DFT results

When LaRuZn [P-62m, hexagonal] is calculated with r2SCAN, the cell volume per atom is 20 Å³/atom.

When V5W2Ir [I4/mmm, tetragonal] is calculated with r2SCAN, the cell volume per atom is 14 Å³/atom.

When Hf2Nb5 [I4/mmm] is calculated with PBEsol, the cell volume per atom is 19 Å³/atom.

We ran r2SCAN on NaMoO3(IO3) [P2_1, monoclinic] and found that its cell volume per atom is 15 Å³/atom.

When SrPdGe2 [R-3m, rhombohedral] is calculated with r2SCAN, the cell volume per atom is 22 Å³/atom.

When LiAlS2 [P-4m2] is calculated with HSE06, the cell volume per atom is 19 Å³/atom.

We ran r2SCAN on beta-Ga2Se3 (biaxially strained by -0.8% in the (001) plane) and found that its cell volume per atom is 25 Å³/atom. In the lab, unstrained Ga2Se3 (Cc) shows a volume of 24.56 Å³/atom (diffraction).

When W3NbC4 [Amm2, orthorhombic] is calculated with HSE12s+SOC, the cell volume per atom is 10 Å³/atom.

We ran r2SCAN on Ni12Be7 [R-3, rhombohedral] and found that its cell volume per atom is 9 Å³/atom.

When CaMg3 [P6_3/mmc, hexagonal] is calculated with r2SCAN, the cell volume per atom is 27 Å³/atom.

We ran HSE06 on LiBe4P3 [R-3m] and found that its cell volume per atom is 13 Å³/atom.

We ran HSE12s on WTiSi2 [P21/m] and found that its cell volume per atom is 14 Å³/atom.